Compound & Symmetry & Case & Theory & Remark & Result & experiment \\
\hline
Pb2GeF8 & C2/m & - & PET-MAD-S 1.6 (machine-learned potential) & - & energy of formation -2.67 eV per atom & - \\
AsBiIr$_2$Ti$_2$ & Pm, No. 6 & S-on-As substitution, site 1b at 0.12 0.5 0.88, in the growth that favours it most & r²SCAN with HSE06 band edges & further charges may be stable & formation energy with Fermi level at valence band top (charge +1) 1.56 eV; formation energy with Fermi level at valence band top (charge 0) 2.79 eV & - \\
Ga$_2$NTa$_4$ & Pbam, No. 55 & (1 0 0) face, 7.2 Å film & r²SCAN & - & work function 4.41 eV & - \\
Li$_6$O$_{11}$Sr$_3$Ta$_2$ & Pmma, No. 51 & - & r²SCAN & - & electron density of states mass 1.3 m_e; effective density of conduction states at 300 K 3.7e+19 per cm³; distance to the next conduction band 0.09 eV; hole mass 3.0 m_e; hole density of states mass 3.9 m_e; effective density of valence states at 300 K 1.9e+20 per cm³ & - \\
H$_2$Mg$_4$Mo$_2$N$_{10}$W$_3$ & P6$_3$/mmc, No. 194 & - & HSE06 & - & calculated band gap 0.89 eV & - \\
CuPtY & P-6m2, No. 187 & - & r²SCAN & - & resistivity times mean free path along worst axis 16.9 ×10⁻¹⁶ Ω m² & - \\
Mn$_{4}$Si$_{3}$SnY$_{2}$ & Amm2 & - & r²SCAN & - & energy of formation -0.50 eV per atom & - \\
IrRuScSi & F-43m, No. 216 & - & r²SCAN & - & permittivity at 633 nm (ε1) 16; permittivity at 633 nm (ε2) 24 & - \\
ordered CdTe$_{0.25}$Se$_{0.75}$ & R3m, No. 160 & - & r²SCAN+rVV10 & - & net moment 0.00 μB per atom & - \\
As$_4$Ga$_4$SZn & R3m, No. 160 & - & r²SCAN & - & largest Pockels coefficient 2.76 pm/V; largest n3r 90.1 pm/V; largest n3r over the permittivity along the field 7.09 pm/V & - \\
GeIn$_2$MgN$_4$ & I-42m, No. 121 & hole carriers & r²SCAN with spin–orbit coupling & The undoped crystal's own electrons and holes change the coefficient by 10 μV/K or more up to 10¹⁸ per cm³ at 900 K, and the second set's often at heavier doping and lower temperature too. Those values hang on the gap, and on giving electrons and holes the same relaxation time. r2SCAN usually makes a gap too narrow. HSE06 gives these bands a gap of 1.94 eV & highest power factor over relaxation time (300 K) 20 ×10¹⁰ W/(m K² s); highest power factor over relaxation time (600 K) 57 ×10¹⁰ W/(m K² s); highest power factor over relaxation time (900 K) 81 ×10¹⁰ W/(m K² s) & - \\
CGe$_{10}$SiSn$_4$ & P1, No. 1 & - & rev-vdW-DF2 & doubtful: it includes the strain energy of another functional's geometry & energy of mixing from Sn2Ge5Si and Sn2Ge5C in the Cm structure 8.523 meV/atom & - \\
Hf$_2$S$_4$Se$_2$Ti & Cm, No. 8 & - & rVV10 & - & lowest optical phonon at the zone centre (negative if imaginary) 53.30 cm⁻¹ & - \\
In$_7$Ni$_4$Y$_3$ & C2/m, No. 12 & - & r²SCAN & - & resistivity times mean free path along worst axis 36.2 ×10⁻¹⁶ Ω m² & - \\
ClH$_2$O$_2$Pr & P2$_1$/m, No. 11 & - & r²SCAN shifted to the HSE06 gap & - & refractive index at 589 nm (nearly perpendicular to the bc plane) 1.82; refractive index at 589 nm (along b) 1.83; refractive index at 589 nm (at 4° from c) 1.84 & - \\
BiSrZr & P4/nmm, No. 129 & - & r²SCAN+rVV10 & - & mean Bader charge (Sr) 1.30 e; mean Bader charge (Zr) 0.53 e; mean Bader charge (Bi) -1.83 e & - \\
BeS$_3$Zn$_2$ & R3m, No. 160 & - & r²SCAN & - & density 3.659 g/cm³; mean distance to the nearest neighbour 2.216 Å; lattice constant a 3.687 Å; lattice constant c 27.29 Å; mean distance from the Be site to its 4 nearest neighbours 2.189 Å & - \\
glassy AlN & - & Mo-on-Al substitution, mean over sites, Fermi level at the valence band's top, against bcc Mo and fcc Al & r²SCAN & the same calculation in HSE06 failed its lab check in oxides; a learned potential made the glass & formation energy (charge +3) 1.89 eV; formation energy (charge +2) 1.74 eV; formation energy (charge +1) 2.38 eV; formation energy (charge 0) 3.95 eV; formation energy (charge -1) 6.17 eV & - \\
SiGe & Fmmm & at 3 GPa & BEEF-vdW & - & lowest optical phonon at the zone centre (negative if imaginary) 110.4 cm⁻¹ & - \\
Al$_4$B$_6$O$_{15}$ & R3, No. 146 & interstitial B & r²SCAN with HSE06 band edges & further charges may be stable & transition level above valence band (0/-1) 4.81 eV; transition level below conduction band (0/-1) 2.95 eV & - \\
Co$_3$Nb$_2$Pt$_2$ & C2/m, No. 12 & - & r²SCAN & - & field gradient Vzz (Nb) 3.85 ×10²¹ V/m²; field gradient's asymmetry (Nb) 0.91; quadrupole coupling size (Nb) 29.8 MHz; highest NQR line (Nb) 4.62 MHz & - \\
IrLu$_6$O$_{12}$ & R-3, No. 148 & neutral O-site vacancy, site 18f at 0.03 0.22 0.4, O-rich & r²SCAN & - & unrelaxed formation energy 5.07 eV & - \\
Ge$_2$RuZr$_6$ & P-62m, No. 189 & - & r²SCAN & - & mean Bader charge (Zr) 1.03 e; mean Bader charge (Ru) -2.39 e; mean Bader charge (Ge) -1.91 e & - \\
GaPtTe$_4$ & C2/m, No. 12 & - & r²SCAN+rVV10 & - & nearest neighbours (Pt–Te) 2.71 Å; nearest neighbours (Ga–Te) 2.79 Å & - \\
tetragonal zircon BiO$_4$V & I4$_1$/amd, No. 141 & - & HSE06 & - & lattice constant a 7.309 Å; lattice constant c 6.419 Å; density 6.275 g/cm³; mean distance to the nearest neighbour 1.820 Å; mean distance from Bi to its 8 nearest neighbours 2.448 Å & a = 7.3, c = 6.457 Å (powder), density = 6.25 g/cm³ (dreyerite, X-ray) \\
Tm3Ag3Sb4 & I-43d & - & r²SCAN+rVV10 & - & energy of formation -0.67 eV per atom & - \\
Ir$_2$Mg$_3$RhY$_3$ & P-62m, No. 189 & - & r²SCAN & - & wavelength (dip in reflectance) 410 nm; reflectance (dip in reflectance) 53 % & - \\
S$_2$Zr & R-3m, No. 166 & - & r²SCAN+rVV10 shifted to the HSE06 gap & - & calculated onset above band gap 0.91 eV; onset of direct absorption at 10 per μm 2.61 eV; direct absorption at 589 nm 0.00 per μm; efficiency of an ideal solar cell 0.5 μm thick by direct absorption 7.2 % & - \\
Cl$_3$CoRb & P6$_3$/mmc, No. 194 & - & r²SCAN+U+rVV10 & - & highest phonon frequency 290 cm-1; mean phonon frequency 143 cm-1; Debye temperature of the mean phonon frequency 274 K; widest phonon gap 0 cm-1; zero point energy 26.6 meV/atom; isochoric specific heat at 298 K 0.474 J/(g K) & - \\
6H hexagonal perovskite Ba$_3$Cr$_2$MoO$_9$ & - & - & r²SCAN+U & - & elastic constant (C11) 254 GPa; elastic constant (C12) 81.7 GPa; elastic constant (C13) 75.9 GPa; elastic constant (C33) 283 GPa; elastic constant (C44) 78.3 GPa & - \\
MgSb$_2$Te$_4$ & R-3m, No. 166 & - & r²SCAN and r²SCAN+rVV10 & - & highest polar longitudinal frequency 242 cm-1 & - \\
AcO$_{12}$Pu$_3$Tl$_2$ & C2/m, No. 12 & - & r²SCAN+U & - & mean Bader basin volume (Tl) 31.8 Å³; mean Bader basin volume (Ac) 20.6 Å³; mean Bader basin volume (Pu) 14.0 Å³; mean Bader basin volume (O) 15.3 Å³ & - \\